We ran r2SCAN meta-GGA on polar orthorhombic HfO<sub>2</sub> in No. 29 (+1.5% biaxial strain in the (001) plane) and found that its calculated lowest direct bandgap is 5.086 eV. Experiment gives unstrained HfO2 (phase not stated) a smallest direct gap of 5.9 eV. When YZrF<sub>7</sub> in No. 74 is calculated with GGA-PBE, the mean atomic volume is 21.6 Å3/atom. When TlGaO<sub>2</sub> in No. 155 is calculated with r2SCAN meta-GGA, the mass per unit volume is 8.13 g/cm³, the E<sub>hull</sub> (compound itself excluded from the hull) is -17 meV/atom and the cohesive energy of the solid is 4.22 eV/atom. We ran MACE-MPA-0 (machine-learned potential) on Ag<sub>3</sub>AuS<sub>2</sub> in No. 155 and found that its mean atomic volume is 25.0 Å3/atom. Experiment gives Ag3AuS2 (P4132) a volume of 19.13 Å³/atom (diffraction). We ran r2SCAN+rVV10 on Rb<sub>2</sub>BiCl<sub>3</sub>F<sub>2</sub> in No. 11 and found that its mass per unit volume is 4.22 g/cm³, its E<sub>hull</sub> (compound itself excluded from the hull) is 65 meV/atom and its cohesive energy of the solid is 3.44 eV/atom. When LiNi<sub>2</sub>ZnH<sub>6</sub> in No. 123 is calculated with r2SCAN meta-GGA, the formation energy is -0.06 eV/atom. We ran PBE+D3(BJ) on a 2D slab of MnBi<sub>2</sub>Te<sub>4</sub> (two layers, parallel, Te over Te) and found that its CBM depth below vacuum is 4.05 eV. We ran HSE06 hybrid DFT on Na<sub>2</sub>Te<sub>2</sub> in No. 55 and found that its calculated band gap is 0.71 eV. When KRhS<sub>2</sub> in No. 166 is calculated with GGA-PBE, the mass per unit volume is 4.21 g/cm³, the E<sub>hull</sub> (compound itself excluded from the hull) is -56 meV/atom and the cohesive energy of the solid is 3.96 eV/atom. We ran r2SCAN+rVV10 on delafossite AuAlO<sub>2</sub> in No. 166 and found that its formation energy is -2.12 eV/atom. We ran r2SCAN meta-GGA on CsNaSiO<sub>3</sub> in No. 12 and found that its calculated band gap is 4.16 eV. We ran r2SCAN+U on Li<sub>3</sub>FeF<sub>5</sub> in No. 80 and found that its mass per unit volume is 3.19 g/cm³ and its E<sub>hull</sub> (compound itself excluded from the hull) is 72 meV/atom. We ran VASP (PBEsol with hybrid band edges) on InAs with 47% GaAs, doped with 10^19.2 cm⁻³ Be, grown at 500 °C with anion share 0.2 and 10^−1 bar of hydrogen, annealed at 400 °C and found that its log10 hole carrier concentration (cm-3) is 19.03, its acceptor ionization energy is 0.0173 eV, its log10 of the number of compensating elementary charges per cm³ is 18.27, its decimal logarithm of the solubility in atoms per cubic centimetre is 18.39 and its supersaturation Δμ is 0.209 eV. We ran GGA-PBE on ZnIn<sub>2</sub>S<sub>4</sub> in No. 36 and found that its mass per unit volume is 4.26 g/cm³, its E<sub>hull</sub> (compound itself excluded from the hull) is 110 meV/atom and its cohesive energy of the solid is 3.10 eV/atom. In experiments on ZnIn2S4 ((III)a layered polytype, R3m), the density is 4.42 g/cm³. We ran r2SCAN meta-GGA on NiMnO(AsO<sub>4</sub>) in No. 15 and found that its mass per unit volume is 4.87 g/cm³, its E<sub>hull</sub> (compound itself excluded from the hull) is 31 meV/atom and its cohesive energy of the solid is 4.66 eV/atom. When GeSi<sub>3</sub> in No. 160 is calculated with TPSS, the calculated band gap is 0.57 eV.